DFT results

| crystal | space group | case | functional | result | expt. |
|---|---|---|---|---|---|
| cobalt gallium boride Co2GaB2 | #71 | - | r2SCAN | shear modulus 105 GPa; Young's modulus 268 GPa | - |
| intermetallic CaLaZnIn | #216 | - | AM05 | density of states within about 0.2 eV of the Fermi level 0.537 states/eV per atom; mean Fermi velocity 4.293 10⁵ m/s | - |
| Li2W2O7 | P-1 | at 600 K | r2SCAN | frequency below which heat is carried (50%) 41 cm-1; frequency below which heat is carried (90%) 168 cm-1 | - |
| intermetallic ScZn2In | #40 | - | r2SCAN | mean Bader basin volume (Sc) 12.3 Å³; mean Bader basin volume (Zn) 18.6 Å³; mean Bader basin volume (In) 24.1 Å³ | - |
| titanium cadmium iodide Ti2CdI4 | #12 | (001) in-plane biaxial strain of +1.6% | SOGGA | energy relative to the unstrained cell 1.748 meV/atom; mean in-plane stress, positive in tension 0.669 GPa | - |
| intermetallic Mg5AgIn8 | #82 | - | r2SCAN | electrons per atom (filled shells, Ag 4d) 9.8; band centre from the Fermi level (filled shells, Ag 4d) -5.37 eV; electrons per atom (filled shells, In 5s) 1.4; band centre from the Fermi level (filled shells, In 5s) -5.34 eV; electrons per atom (filled shells, In 5p) 2.4; band centre from the Fermi level (filled shells, In 5p) -3.00 eV | - |
| lutetium gold germanide LuAuGe | #216 | - | r2SCAN | density 11.28 g/cm³; energy above competing phases 40 meV/atom; cohesive energy 4.66 eV/atom | - |
| Sc4RhCu2Ga | R-3m | - | r2SCAN | volume 17.4 Å³/atom | - |
| molybdenum chloride MoCl3 | #193 | - | r2SCAN+U+rVV10 | calculated least direct gap 3.80 eV; calculated band gap with spin-orbit coupling 3.65 eV | - |
| Zr2RhCu | P21/m | - | r2SCAN | elastic constant (C46) 0.1 GPa | - |
| silver aluminum sulfide AgAlS2 | #115 | external pressure of 1 GPa | r2SCANh | calculated band gap 2.80 eV | AgAlS2 (I-42d) at ambient pressure: band gap 3.13 eV (single crystal, room-temperature gap) |
| HfPd6Ge | Cmmm | - | r2SCAN | plasma frequency 2.75 eV; rms Fermi velocity 4.40 ×10⁵ m/s; resistivity times mean free path 30.9 ×10⁻¹⁶ Ω m²; lowest plasma frequency 2.50 eV; highest plasma frequency 3.08 eV; resistivity times mean free path along best axis 26.7 ×10⁻¹⁶ Ω m² | - |